Simulation summary

formula  symmetry  method  heat of formation [eV atom⁻¹]  expt.
C15H12N4OS  P-1, #2  r²SCAN+rVV10  -0.04  -
Mg3K2H8  Cmmm, #65  r²SCAN  -0.31  -
C16H12N8Te2  P-1, #2  rVV10  0.10  -
lithium erbium tetraphosphate (LiErP4O12)  C2/c, #15  r²SCAN  -2.68  -
γ-cesium lead triiodide  Pnma, #62  GGA-PBEsol  -1.00  formation enthalpy = -538.9 kJ/mol (solution calorimetry in DMSO)
ZrCoSn  P-62m  r²SCAN  -0.44  -
C4H14Cl2N2S2Te  P-1, #2  r²SCAN+rVV10  -0.33  -
Zn2Ni5La2  R-3m, #166  r²SCAN  -0.29  -